First-principles data

MnZnCl6 (No. 162); HSE; computed band gap Eg 2.15 eV
Ni4SrAs2 (No. 65); r²SCAN; spectral extent of optical hyperbolicity 0.00 eV; mean imaginary dielectric constant ε₂ due to interband transitions at wavelengths of 800 to 2500 nm 28
Zn2MgO3 (No. 119); HSE12s; computed Eg^dir 3.579 eV [observed: Zn2MgO3 (alloy, P63mc): band gap 3.99 eV (film, optical transmission)]
RhY6Se3S2 (No. 12); r²SCAN; electric field gradient Vzz at Rh -11.4 ×10²¹ V/m²; Rh-site field-gradient asymmetry parameter 0.20; electric field gradient Vzz at S -0.27 ×10²¹ V/m²; S-site field-gradient asymmetry parameter 0.62; magnitude of the S quadrupole coupling constant 0.451 MHz; highest S NQR frequency 0.239 MHz
RbCsCl2F2 (No. 107); r²SCAN; me* 3.20 m_e
gadolinium orthoferrite (GdFeO3); r2SCAN+U; Gd 5d electron count per atom (filled states) 1.2; mean energy of the filled gadolinium 5d states measured from the valence band edge -3.05 eV; Gd 4f electron count per atom (filled states) 7.1; mean energy of the filled gadolinium 4f states measured from the valence band edge -2.77 eV; Fe 3d electron count per atom (filled states) 5.7; mean energy of the filled iron 3d states measured from the valence band edge -5.45 eV
C26H24N6O8 (No. 2); r2SCAN+rVV10 shifted to the HSE06 gap; lowest photon energy with direct absorption coefficient α_dir ≥ 1 μm⁻¹ 3.76 eV; computed energy difference ΔE (absorption onset minus band gap) 0.45 eV; lowest photon energy with direct absorption coefficient α_dir ≥ 10 μm⁻¹ 4.00 eV; linear absorption coefficient (direct transitions, 589 nm) 0.00 per μm; photovoltaic efficiency limit of a 0.5 μm film from direct optical transitions 0.7 %
C12H17ClN3O6 (No. 43); r2SCAN+rVV10; computed direct gap Eg^dir 1.17 eV
CsScMnBr6 (P312); HISS; net magnetization 0.56 μB per atom
Co4LaCaGe4 (No. 123); r²SCAN (remark: metallic, and in good metals electrons carry most of the heat); K/G 1.59; speed of longitudinal sound waves 5.03 km s⁻¹; shear wave velocity 2.94 km s⁻¹; average speed of sound 3.26 km s⁻¹; Debye temp. 379 K; lower limit of lattice thermal conductivity 0.92 W/m·K
Ga2InP2As (No. 8); GGA-PBEsol; atomic volume 22.6 Å3/atom
alpha-strontium cyanamide, O substitutional on N (O(N)), site 4c at 0.42 0.25 0.32; r2SCAN with HSE06 band edges; zero-phonon line for hole capture in charge state 0 3.10 eV; classical hole capture barrier (q = 0) 0.06 eV